First-principles data

Q: What does r²SCAN give for ZnPd3Sr2As4 (P-4m2)?
A: The ΔE_hull is 41 meV atom⁻¹, the cohesive energy is 3.68 eV per atom, the density of states at the Fermi energy is 0.27 per eV per atom, the Sommerfeld constant without mass enhancement is 6.4 mJ/(mol K²) and the calculated density is 7.09 g/cc.

Task: estimate the r²SCAN result for Ba2N2F (C2/c).
Answer: constant-volume heat capacity at 50 K 36.5 J/(mol K), constant-volume heat capacity at 100 K 68.0 J/(mol K), constant-volume heat capacity at 200 K 95.5 J/(mol K), constant-volume heat capacity at 298 K 106.0 J/(mol K), constant-volume heat capacity at 600 K 117.5 J/(mol K) and constant-volume heat capacity at 1000 K 122.0 J/(mol K)

Task: estimate the r²SCAN result for YCoC6N6 (P63/mmc).
Answer: vibrational contribution to the entropy at 50 K 25 J/(mol K), vibrational contribution to the entropy at 100 K 80 J/(mol K), vibrational contribution to the entropy at 200 K 185 J/(mol K), vibrational contribution to the entropy at 298 K 272 J/(mol K), vibrational contribution to the entropy at 600 K 458 J/(mol K) and vibrational contribution to the entropy at 1000 K 612 J/(mol K)

Task: estimate the r²SCAN result for PtNb2Ta5 (C2/m).
Answer: ΔE_hull 68 meV atom⁻¹, cohesive energy 7.48 eV per atom, density of states at the Fermi energy 0.77 per eV per atom, Sommerfeld constant without mass enhancement 14.48 mJ/(mol K²), calculated density 15.23 g/cc and formation enthalpy with spin-orbit coupling -0.192 eV per atom

Q: What does PBEsol+DMFT give for MnB (Cmcm) (+0.8% biaxial strain parallel to (010))?
A: The Sommerfeld parameter γ is 20.38 mJ/(mol K²).
When unstrained MnB (Pnma) is measured, the Sommerfeld coefficient is 5.48 mJ/(mol K²).

Task: estimate the r²SCAN result for Ag8Mg3Ba3 (Immm).
Answer: ΔE_hull 53 meV atom⁻¹, cohesive energy 2.65 eV per atom, density of states at the Fermi energy 0.47 per eV per atom, Sommerfeld constant without mass enhancement 15.5 mJ/(mol K²) and calculated density 6.31 g/cc

Task: estimate the r²SCAN result for In3PtMg3 (P63/mmc).
Answer: ΔE_hull 76 meV atom⁻¹, cohesive energy 2.91 eV per atom, density of states at the Fermi energy 0.31 per eV per atom, Sommerfeld constant without mass enhancement 5.11 mJ/(mol K²), calculated density 6.87 g/cc and formation enthalpy with spin-orbit coupling -0.330 eV per atom

Task: estimate the r2SCAN+rVV10 result for non-crystalline 60.7In2O3·17.9Al2O3·10.7SiO2·10.7SnO2 (remark: a learned potential made the glass).
Answer: vibrational contribution to the entropy at 300 K 2.39 k_B per atom and zero-point vibrational energy 69.5 meV atom⁻¹

Q: What does r²SCAN give for AuAgCs2 (Amm2)?
A: The ΔE_hull is 24 meV atom⁻¹, the cohesive energy is 2.08 eV per atom, the density of states at the Fermi energy is 0.05 per eV per atom, the Sommerfeld constant without mass enhancement is 0.44 mJ/(mol K²), the calculated density is 5.64 g/cc and the formation enthalpy with spin-orbit coupling is -0.146 eV per atom.

Q: What does r2SCAN+rVV10 give for Ag2GaGeTe4 (I-4)?
A: The ΔE_hull is 75 meV atom⁻¹, the cohesive energy is 3.04 eV per atom, the density of states at the Fermi energy is 0.64 per eV per atom, the Sommerfeld constant without mass enhancement is 12.00 mJ/(mol K²), the calculated density is 5.77 g/cc and the formation enthalpy with spin-orbit coupling is -0.103 eV per atom.

Task: estimate the r²SCAN result for Sc2Te3O9 (P63/m).
Answer: vibrational contribution to the entropy at 50 K 36 J/(mol K), vibrational contribution to the entropy at 100 K 99 J/(mol K), vibrational contribution to the entropy at 200 K 221 J/(mol K), vibrational contribution to the entropy at 298 K 319 J/(mol K), vibrational contribution to the entropy at 600 K 529 J/(mol K) and vibrational contribution to the entropy at 1000 K 699 J/(mol K)

Q: What does PBEsol+DMFT give for FeZr3 (Cmcm)?
A: The Sommerfeld parameter γ is 10.880 mJ/(mol K²).

Task: estimate the r²SCAN result for RuLa3Sr (Pm-3m).
Answer: ΔE_hull 65 meV atom⁻¹, cohesive energy 4.13 eV per atom, density of states at the Fermi energy 0.80 per eV per atom, Sommerfeld constant without mass enhancement 9.40 mJ/(mol K²) and calculated density 5.38 g/cc

Task: estimate the r²SCAN result for AuSn2 alloyed with Sb at 8 of 16 Sn positions (remark: it fails the test of stability).
Answer: relative formation volume -1.18 %, formation energy -0.1549 eV/atom and energy relative to competing phases -0.0264 eV/atom

Q: What does r2SCAN+rVV10 give for Sn2Zn2As3P (C2)?
A: The constant-volume heat capacity at 50 K is 61.6 J/(mol K), the constant-volume heat capacity at 100 K is 121.6 J/(mol K), the constant-volume heat capacity at 200 K is 171.2 J/(mol K), the constant-volume heat capacity at 298 K is 185.6 J/(mol K), the constant-volume heat capacity at 600 K is 196.0 J/(mol K) and the constant-volume heat capacity at 1000 K is 198.4 J/(mol K).

Task: estimate the r²SCAN result for SnGaHf4N2 (P-6m2).
Answer: ΔE_hull 77 meV atom⁻¹, cohesive energy 6.29 eV per atom, density of states at the Fermi energy 0.36 per eV per atom, Sommerfeld constant without mass enhancement 6.80 mJ/(mol K²), calculated density 12.09 g/cc and formation enthalpy with spin-orbit coupling -1.147 eV per atom

Q: What does LDA give for Pb (Fm-3m)?
A: The average linear thermal expansion coefficient at 300 K is 22.48 ppm/°C, the overall Grueneisen parameter (T = 300 K) is 2.443, the Cp at 300 K is 26.40 J/(mol K) and the S at 298.15 K is 61.56 J/(mol K).
When it is measured, the linear thermal expansion coefficient is 29 10⁻⁶/K (293 K, selected literature value), the Grüneisen parameter is 2.77 (293 K), the heat capacity is 26.9 J/(mol K) (face-centered cubic) and the standard entropy is 64.8 J/(mol K) (298.15 K, evaluated compilation).

Task: estimate the r²SCAN result for Cu3Ir (P4/nmm).
Answer: ΔE_hull 36 meV atom⁻¹, cohesive energy 4.67 eV per atom, density of states at the Fermi energy 0.38 per eV per atom, Sommerfeld constant without mass enhancement 3.56 mJ/(mol K²), calculated density 12.97 g/cc and formation enthalpy with spin-orbit coupling 0.034 eV per atom

Task: estimate the r²SCAN result for AgIn alloyed with Zn at 2 of 10 Ag positions (remark: it fails the test of stability).
Answer: relative formation volume -3.63 %, formation energy 0.0243 eV/atom and energy relative to competing phases 0.068 eV/atom

Task: estimate the r²SCAN result for AlGa2AuCa (Imm2).
Answer: ΔE_hull 0.0 meV atom⁻¹, cohesive energy 3.54 eV per atom, density of states at the Fermi energy 0.32 per eV per atom, Sommerfeld constant without mass enhancement 3.75 mJ/(mol K²), calculated density 6.83 g/cc and formation enthalpy with spin-orbit coupling -0.602 eV per atom

Task: estimate the r2SCAN+rVV10, harmonic result for InPb2Sb (I-42d).
Answer: upper edge divided by lower edge of the lowest-frequency gap in the r2SCAN phonon spectrum (set to 1 without a gap) 1.12, r2SCAN zero-point vibrational energy 16.8 meV atom⁻¹ and r2SCAN phonon entropy Sph(298 K) 209.6 J/(mol K)

Q: What does PBEsol+DMFT give for Ga3NiCo2 (110) (P4/mmm) (film thickness 5.9 Å)?
A: The Sommerfeld parameter γ is 24.312 mJ/(mol K²).

Task: estimate the r²SCAN result for Cu5Pd5Sr2 (Pmmm).
Answer: ΔE_hull 33 meV atom⁻¹, cohesive energy 3.97 eV per atom, density of states at the Fermi energy 0.30 per eV per atom, Sommerfeld constant without mass enhancement 8.4 mJ/(mol K²) and calculated density 8.33 g/cc

Task: estimate the PBEsol+DMFT result for Pd5SbGe (P4/mmm).
Answer: Sommerfeld parameter γ 5.964 mJ/(mol K²)

Task: estimate the r²SCAN result for CoTi3 (Cmcm).
Answer: ΔE_hull 66 meV atom⁻¹, cohesive energy 4.83 eV per atom, density of states at the Fermi energy 0.86 per eV per atom, Sommerfeld constant without mass enhancement 8.16 mJ/(mol K²) and calculated density 5.48 g/cc

Task: estimate the r²SCAN result for SnZr3P (Cmcm).
Answer: ΔE_hull 69 meV atom⁻¹, cohesive energy 5.71 eV per atom, density of states at the Fermi energy 0.60 per eV per atom, Sommerfeld constant without mass enhancement 7.05 mJ/(mol K²), calculated density 6.54 g/cc and formation enthalpy with spin-orbit coupling -0.972 eV per atom

Q: What does r²SCAN give for In5Ti6Hf (Immm)?
A: The ΔE_hull is 35 meV atom⁻¹, the cohesive energy is 4.08 eV per atom, the density of states at the Fermi energy is 0.66 per eV per atom, the Sommerfeld constant without mass enhancement is 18.7 mJ/(mol K²), the calculated density is 7.40 g/cc and the formation enthalpy with spin-orbit coupling is -0.215 eV per atom.

Q: What does PBEsol+DMFT give for AlNi6Mo5 (Immm)?
A: The Sommerfeld parameter γ is 35.48 mJ/(mol K²).

Task: estimate the r²SCAN result for Y4N2SeS2 (C2/m).
Answer: vibrational contribution to the entropy at 50 K 18.0 J/(mol K), vibrational contribution to the entropy at 100 K 70.2 J/(mol K), vibrational contribution to the entropy at 200 K 169.2 J/(mol K), vibrational contribution to the entropy at 298 K 243.0 J/(mol K), vibrational contribution to the entropy at 600 K 388.8 J/(mol K) and vibrational contribution to the entropy at 1000 K 500.4 J/(mol K)

Q: What does PBEsol give for CdGaSbS (R3m)?
A: The S at 298.15 K is 148.92 J/(mol K).

Q: What does r²SCAN give for Al2Ba3N4 (C2/c)?
A: The vibrational contribution to the entropy at 50 K is 31.5 J/(mol K), the vibrational contribution to the entropy at 100 K is 79.2 J/(mol K), the vibrational contribution to the entropy at 200 K is 161.1 J/(mol K), the vibrational contribution to the entropy at 298 K is 226.8 J/(mol K), the vibrational contribution to the entropy at 600 K is 364.5 J/(mol K) and the vibrational contribution to the entropy at 1000 K is 475.2 J/(mol K).

Task: estimate the r²SCAN result for Rh4NiLa2Sb3 (P-4m2).
Answer: ΔE_hull 12 meV atom⁻¹, cohesive energy 5.00 eV per atom, density of states at the Fermi energy 0.66 per eV per atom, Sommerfeld constant without mass enhancement 15.5 mJ/(mol K²), calculated density 8.97 g/cc and formation enthalpy with spin-orbit coupling -0.807 eV per atom